Crystal & Symmetry & System & Method & Remark & Volume per atom [Å3/atom] & measured \\
\hline
Lu2CTe & P63/mmc & - & DFT (r2SCAN) & - & 21 & - \\
As2 Sb1 Se1 Y4 & P2/m & - & r2SCAN+rVV10 & - & 26 & - \\
F6 Mg1 Ni1 Rb2 & P4/mmm & - & r2SCAN+U & - & 13 & - \\
Cr4 Ta1 Ti1 & F$\bar{4}$3m & -1% biaxial strain in the (110) plane & DFT (r2SCAN) & - & 13 & - \\
Al1 Ba2 S5 Y1 & Cmc2$_{1}$ & - & r2SCAN+rVV10 & - & 26 & - \\
LaPd2 & Fd-3m & - & DFT (r2SCAN) & doubtful: two programs disagree under PBEsol & 20 & - \\
Ag1 Nb5 & Cmmm & - & MACE-MPA-0 (machine-learned potential) & - & 18 & - \\
Ba1 Cu1 La1 S3 & Pnma & - & DFT (r2SCAN) & - & 25 & - \\
Cl2 Lu1 S2 Sc1 & Pmm2 & - & PET-OMAD-S+D3(BJ) (machine-learned potential) & - & 22 & - \\
Hg2 Mg2 Se3 Te1 & Cm & - & hybrid DFT (HSE06) & - & 29 & - \\
Ag1 Bi1 O1 S1 & Pcca & - & DFT (r2SCAN) & - & 18 & - \\
Hf1 S4 Sn1 & C2/m & - & rVV10 & doubtful: it relaxed to a cell whose proportions differ from the given one's by over 8% & 24 & - \\
Hf1 Mo1 N2 & P$\bar{6}$m2 & - & PET-OMat-S (machine-learned potential) & - & 11 & - \\
ZnO & F-43m & +2.4% uniaxial strain along [001] & hybrid DFT (HSE06) & - & 12 & unstrained ZnO (P63mc): volume = 11.80 Å³/atom (diffraction) \\
Cr1 Fe1 Si2 Y1 & I$\bar{4}$m2 & - & DFT (r2SCAN) & doubtful & 16 & - \\
K2 Pm1 S4 Y1 & P2/m & - & r2SCAN+rVV10 & - & 26 & - \\
In2 Ir2 Sr3 & Pbcm & - & DFT (r2SCAN) & - & 27 & - \\
orthorhombic copper germanium selenide & - & - & DFT (r2SCAN) & - & 22 & Cu2GeSe3 (Cc): volume = 21.48 Å³/atom (293 K, diffraction) \\
Ca3 P4 Sr2 & P2$_{1}$/c & - & DFT (r2SCAN) & - & 25 & - \\
Au5 B3 O12 & Pccm & no spin & DFT (r2SCAN) & - & 12 & - \\
Heusler Ru$_{2}$TiGa & - & - & DFT (r2SCAN) & - & 14 & - \\
NaBeP & P63/mmc & - & DFT (r2SCAN) & - & 17 & - \\
Ag1 Hf4 In5 & P4/mmm & - & DFT (r2SCAN) & - & 21 & - \\
GaSe$_{0.886}$Te$_{0.114}$ & P6$_{3}$/mmc & random substitutional alloy & r2SCAN+rVV10 & - & 25 & - \\